First-principles data

formula, symmetry, case, theory, result, experimental value
Li3NbO4, I-42m, -, r2SCAN meta-GGA, E_f -2.6 eV atom⁻¹, -
K₃SrSn, #63, -, r2SCAN+rVV10, E_f -0.3 eV atom⁻¹, -
IrRhNiAl₃, #99, -, DFT (PBEsol), "elastic stiffness constant C33 248.8 GPa; elastic stiffness constant C44 128.3 GPa; directionally averaged bare plasma frequency 4.798 eV; basal-plane Drude plasma energy ħω_p 4.933 eV; bulk resistivity × MFP, directional mean 12.55 10⁻¹⁶ Ω m²; ρλ figure of merit for basal-plane transport 13.71 10⁻¹⁶ Ω m²", -
ε-Co₃N, -, -, DFT (PBEsol), density 8.588 g cm⁻³; mean nearest-neighbor separation 1.848 angstrom; lattice constant a 4.464 angstrom; unit cell dimension c 4.275 angstrom; average bond length from Co to its 2 closest atoms 1.848 angstrom, Co3N (hexagonal close-packed): density = 7.92 g/cm³
wurtzite ZnS, P63mc, "+3% biaxial strain in the (0001) plane, other dimensions held", PBEsol+D3(BJ), computed bandgap energy 2.0 eV, "unstrained ZnS (2H, P63mc): band gap = 3.91 eV (2 K, gap at Gamma)"
ordered Cs₀.₂Na₀.₂Li₀.₆Cl, #6, -, PBE0, E_f -2.0 eV atom⁻¹, -
L12 YIn₃, -, -, DFT (PBEsol), cell volume per atom 24 A^3/atom, volume = 24.33 Å³/atom (diffraction)
beta-brass (CuZn), -, (111) in-plane biaxial strain of -1%, r2SCAN meta-GGA, electrical resistivity at 300 K 4 uOhm cm, unstrained CuZn (Pm-3m): resistivity = 5 μΩ cm